Calculated properties

Task: estimate the HSE06 result for antifluorite Be2B (Fm-3m).
Answer: volume 7.9 Å³ per atom
As measured, it has a volume of 8.49 Å³/atom (diffraction).